Simulation summary

| formula | symmetry | system | experiment | method | remark | result |
|---|---|---|---|---|---|---|
| Li2AlRhO4 | P2/m, #10 | - | - | N12 | - | CBM effective mass 1.10 m_e |
| GaAl3N4 | Amm2 | - | GaAl3N4 (alloy, P63mc): band gap 5.2 eV (film, doped, 295 K, photoluminescence) | WC | - | calculated bandgap 3.15 eV |
| ScAgGe | P-62m, #189 | - | - | HSE | - | calculated bandgap 0.00 eV |
| spinel Mg2GeO4 | - | (001) in-plane biaxial strain of -1% | unstrained Mg2GeO4 (Fd-3m): volume 10.01 Å³/atom (diffraction) | r²SCAN | - | cell volume per atom 9.9 A^3/atom |
| rhombohedral GeSe | R3m, #160 | - | GeSe (Pnma): cohesive energy 642 kJ/mol (heats of formation); GeSe (orthorhombic, Pnma): density 5.52 g/cm³ | r2SCAN+rVV10 | - | ρ_calc 5.49 g/cm3; decomposition energy (negative if stable) 54 meV per atom; cohesive energy per atom 3.57 eV per atom |
| Sr6Sc2Al4O15 | C2, #5 | strontium-on-scandium antisite, defect formation energy minimized over growth conditions | - | r2SCAN with HSE06 band edges | - | formation energy in the +1 charge state with the Fermi level at the valence band maximum 1.42 eV; formation energy in the 0 charge state with the Fermi level at the valence band maximum 1.80 eV; formation energy in the -1 charge state with the Fermi level at the valence band maximum 3.24 eV |
| Lu2Cu(SO4)2(TeO3)2 | P-1 | (01-1) surface, ending in O over O, half a plane of S, O, O and Lu | - | r²SCAN | - | local magnetic moment of the topmost Cu atoms 0.67 Bohr magnetons |
| C9H18CoN3OS2 | P-1, #2 | - | - | HSE | - | calculated bandgap 2.61 eV |
| Ca2Mg2GeSi | P4mm | - | - | r2SCAN + spin-orbit coupling | The undoped crystal's own electrons and holes change the coefficient by 10 μV/K or more up to 10¹⁸ per cm³ at 300 K, up to 10¹⁹ at 600 K and up to 10²⁰ at 900 K, and the second set's often at heavier doping and lower temperature too. Those values hang on the gap, and on giving electrons and holes the same relaxation time. r2SCAN usually makes a gap too narrow. HSE06 gives these bands a gap of 0.45 eV | intrinsic σ/τ at 300 K 0.021 ×10¹⁸ per Ω m s; intrinsic σ/τ at 600 K 0.89 ×10¹⁸ per Ω m s; intrinsic σ/τ at 900 K 3.9 ×10¹⁸ per Ω m s |
| AgRh2F11 | I4/mcm, #140 | - | - | HSE | - | calculated direct gap Eg^dir 1.16 eV |
| Rb2MnTe2 | Ibam, #72 | - | - | r2SCAN+rVV10 | - | √⟨u_a²⟩ of Te at 298 K 0.164 Å; rms displacement u_rms of Te along [010] at T = 298 K 0.155 Å; root-mean-square displacement of tellurium along the c axis at 298 K 0.137 Å |
| cubic RbBH4 | F-43m, #216 | - | RbBH4 (face-centred cubic, Fm-3m): formation enthalpy -59 kcal/mol (298 K) | B3LYP | - | E_f -0.48 eV per atom |